Calculated properties

Q: What does r2SCAN give for Cu(PF6)F (space group #74)?
A: The hydrostatic pressure coefficient of the energy gap is -13.8 meV/GPa, the calculated bandgap volume deformation potential αV is 0.15 eV, the calculated volume deformation potential of the minimum direct band gap is 0.21 eV, the log-log slope of magnetic moment versus volume is -0.02 and the B is 10.7 GPa.

Task: estimate the r2SCAN result for Na2LiGaAs2 (space group #64).
Answer: hydrostatic pressure coefficient of the energy gap 104 meV/GPa, calculated bandgap volume deformation potential αV -3.87 eV, calculated volume deformation potential of the minimum direct band gap -3.87 eV and B 37.1 GPa

Q: What does r²SCAN+rVV10 give for C12H12DyNaO12 (space group #20) (remark: 4f levels left out)?
A: The hydrostatic pressure coefficient of the energy gap is -104 meV/GPa, the calculated bandgap volume deformation potential αV is 3.85 eV, the calculated volume deformation potential of the minimum direct band gap is 3.85 eV and the B is 37.0 GPa.

Q: What does r2SCAN give for MgIn2GeN4 (space group #121)?
A: The hydrostatic pressure coefficient of the energy gap is 29.6 meV/GPa, the calculated bandgap volume deformation potential αV is -4.42 eV, the calculated volume deformation potential of the minimum direct band gap is -4.42 eV and the B is 149 GPa.

Q: What does r2SCAN give for SrMnSn (space group #129)?
A: The hydrostatic pressure coefficient of the energy gap is -25.3 meV/GPa, the calculated bandgap volume deformation potential αV is 1.07 eV, the calculated volume deformation potential of the minimum direct band gap is 1.01 eV, the log-log slope of magnetic moment versus volume is 0.21 and the B is 42.3 GPa.

Task: estimate the r2SCAN result for SrMg2F6 (space group #162).
Answer: hydrostatic pressure coefficient of the energy gap 79.0 meV/GPa, calculated bandgap volume deformation potential αV -5.76 eV, calculated volume deformation potential of the minimum direct band gap -5.50 eV and B 73.0 GPa

Q: What does r²SCAN+U+rVV10 give for Mn5FeO12 (space group #12)?
A: The hydrostatic pressure coefficient of the energy gap is -6.9 meV/GPa, the calculated bandgap volume deformation potential αV is 0.30 eV, the log-log slope of magnetic moment versus volume is 0.11 and the B is 44.3 GPa.

Q: What does r²SCAN+U give for NiCoP4O12 (nickel cobalt cyclotetraphosphate) (space group #15)?
A: The hydrostatic pressure coefficient of the energy gap is -7.2 meV/GPa, the calculated bandgap volume deformation potential αV is 0.50 eV, the calculated volume deformation potential of the minimum direct band gap is 0.42 eV, the log-log slope of magnetic moment versus volume is -0.01 and the B is 70.0 GPa.

Q: What does r²SCAN+rVV10 give for anti-CdCl2-type cesium oxide?
A: The hydrostatic pressure coefficient of the energy gap is 369 meV/GPa, the calculated bandgap volume deformation potential αV is -5.17 eV, the calculated volume deformation potential of the minimum direct band gap is -6.00 eV and the B is 14.0 GPa.

Task: estimate the r²SCAN+rVV10 result for LaI2F (space group #194).
Answer: hydrostatic pressure coefficient of the energy gap -19.9 meV/GPa, calculated bandgap volume deformation potential αV 0.44 eV, calculated volume deformation potential of the minimum direct band gap 0.44 eV and B 22.1 GPa

Task: estimate the r²SCAN+U result for LaTiSiO5 (space group C2/c).
Answer: hydrostatic pressure coefficient of the energy gap -3.0 meV/GPa, calculated bandgap volume deformation potential αV 0.41 eV, calculated volume deformation potential of the minimum direct band gap 0.41 eV, log-log slope of magnetic moment versus volume 0.08 and B 138 GPa

Q: What does r²SCAN+rVV10 give for Sr3GeBr2 (space group Immm)?
A: The hydrostatic pressure coefficient of the energy gap is -137 meV/GPa, the calculated bandgap volume deformation potential αV is 3.70 eV and the B is 27.0 GPa.

Task: estimate the r²SCAN+U result for VSi2O6 (space group #61).
Answer: hydrostatic pressure coefficient of the energy gap 6.0 meV/GPa, calculated bandgap volume deformation potential αV -0.78 eV, calculated volume deformation potential of the minimum direct band gap -0.82 eV, log-log slope of magnetic moment versus volume -0.15 and B 130 GPa

Task: estimate the r2SCAN result for Ca5(BO3)3F (space group Cm).
Answer: hydrostatic pressure coefficient of the energy gap 56.9 meV/GPa, calculated bandgap volume deformation potential αV -5.47 eV, calculated volume deformation potential of the minimum direct band gap -5.47 eV and B 96.0 GPa

Task: estimate the r²SCAN+rVV10 result for BaAs2F8 (space group #12).
Answer: hydrostatic pressure coefficient of the energy gap -48.1 meV/GPa, calculated bandgap volume deformation potential αV 1.55 eV, calculated volume deformation potential of the minimum direct band gap 1.58 eV and B 32.1 GPa

Q: What does r²SCAN+rVV10 give for C12H22BN (space group #4)?
A: The hydrostatic pressure coefficient of the energy gap is 252 meV/GPa, the calculated bandgap volume deformation potential αV is -2.87 eV, the calculated volume deformation potential of the minimum direct band gap is -2.73 eV and the B is 11.4 GPa.

Q: What does r²SCAN+rVV10 give for C8H12O2 (space group #2)?
A: The hydrostatic pressure coefficient of the energy gap is -34.0 meV/GPa, the calculated bandgap volume deformation potential αV is 0.39 eV, the calculated volume deformation potential of the minimum direct band gap is 0.48 eV and the B is 11.5 GPa.

Experiment gives InSe (R3m) a bulk modulus of 35 GPa (3-layer polytype, ultrasonic measurement).
Task: estimate the r²SCAN+rVV10 result for gamma-indium monoselenide (space group #160).
Answer: hydrostatic pressure coefficient of the energy gap -24.7 meV/GPa, calculated bandgap volume deformation potential αV 0.63 eV, calculated volume deformation potential of the minimum direct band gap 0.63 eV and B 25.5 GPa

Q: What does r²SCAN+rVV10 give for C12H10Cu2N4O8 (space group #14)?
A: The hydrostatic pressure coefficient of the energy gap is 79.0 meV/GPa, the calculated bandgap volume deformation potential αV is -1.30 eV, the calculated volume deformation potential of the minimum direct band gap is -1.36 eV, the log-log slope of magnetic moment versus volume is -0.02 and the B is 16.5 GPa.

Task: estimate the r2SCAN result for YPdTeO6 (space group #163).
Answer: hydrostatic pressure coefficient of the energy gap -0.1 meV/GPa, calculated bandgap volume deformation potential αV 0.01 eV, calculated volume deformation potential of the minimum direct band gap 0.06 eV, log-log slope of magnetic moment versus volume 0.11 and B 147 GPa

Q: What does r²SCAN+rVV10 give for (H3O)F (space group #62)?
A: The hydrostatic pressure coefficient of the energy gap is 113 meV/GPa, the calculated bandgap volume deformation potential αV is -1.81 eV, the calculated volume deformation potential of the minimum direct band gap is -1.76 eV and the B is 16.1 GPa.

Q: What does r2SCAN give for Cr3RhS6 (space group R-3)?
A: The hydrostatic pressure coefficient of the energy gap is -28.4 meV/GPa, the calculated bandgap volume deformation potential αV is 2.34 eV, the log-log slope of magnetic moment versus volume is 0.44 and the B is 82.4 GPa.

Task: estimate the r2SCAN result for K3B3O4(OH)4·2H2O (space group #36).
Answer: hydrostatic pressure coefficient of the energy gap 89.7 meV/GPa, calculated bandgap volume deformation potential αV -3.30 eV, calculated volume deformation potential of the minimum direct band gap -3.49 eV and B 36.8 GPa

Task: estimate the r2SCAN result for Rb3(B12H12)Br (space group #166).
Answer: hydrostatic pressure coefficient of the energy gap 136 meV/GPa, calculated bandgap volume deformation potential αV -2.30 eV, calculated volume deformation potential of the minimum direct band gap -2.62 eV and B 16.8 GPa

Q: What does r²SCAN+U give for MgCrO(PO4) (space group #15)?
A: The hydrostatic pressure coefficient of the energy gap is 23.2 meV/GPa, the calculated bandgap volume deformation potential αV is -3.16 eV, the calculated volume deformation potential of the minimum direct band gap is -3.35 eV, the log-log slope of magnetic moment versus volume is 0.15 and the B is 136 GPa.

Task: estimate the r²SCAN+U result for Sr2LaMoO6 (space group #12).
Answer: hydrostatic pressure coefficient of the energy gap -9.8 meV/GPa, calculated bandgap volume deformation potential αV 1.26 eV, calculated volume deformation potential of the minimum direct band gap 1.10 eV, log-log slope of magnetic moment versus volume 0.35 and B 128 GPa

Q: What does r²SCAN+rVV10 give for C10H14B2CdCl4N2O4 (space group #2)?
A: The hydrostatic pressure coefficient of the energy gap is 73.8 meV/GPa, the calculated bandgap volume deformation potential αV is -1.24 eV, the calculated volume deformation potential of the minimum direct band gap is 0.96 eV and the B is 16.8 GPa.

Task: estimate the r²SCAN+rVV10 result for C8H12N2NiO4S2 (space group #4).
Answer: hydrostatic pressure coefficient of the energy gap -61.4 meV/GPa, calculated bandgap volume deformation potential αV 0.95 eV, calculated volume deformation potential of the minimum direct band gap 0.09 eV, log-log slope of magnetic moment versus volume 0.01 and B 15.4 GPa

Task: estimate the r²SCAN+rVV10 result for YCl2 (yttrium dichloride) (space group #160).
Answer: hydrostatic pressure coefficient of the energy gap -49.3 meV/GPa, calculated bandgap volume deformation potential αV 1.12 eV, calculated volume deformation potential of the minimum direct band gap 0.26 eV, log-log slope of magnetic moment versus volume -0.01 and B 22.8 GPa

Task: estimate the r2SCAN result for gamma-BaAlF5 (space group P21).
Answer: hydrostatic pressure coefficient of the energy gap 115 meV/GPa, calculated bandgap volume deformation potential αV -6.56 eV, calculated volume deformation potential of the minimum direct band gap -6.56 eV and B 57.2 GPa

Task: estimate the r2SCAN result for Tl2Cr2O7 (space group P-1).
Answer: hydrostatic pressure coefficient of the energy gap -169 meV/GPa, calculated bandgap volume deformation potential αV 3.33 eV, calculated volume deformation potential of the minimum direct band gap 3.30 eV and B 19.7 GPa

Q: What does r2SCAN give for AgCO2 (space group P21/c)?
A: The hydrostatic pressure coefficient of the energy gap is -23.3 meV/GPa, the calculated bandgap volume deformation potential αV is 0.74 eV, the calculated volume deformation potential of the minimum direct band gap is 0.58 eV and the B is 31.8 GPa.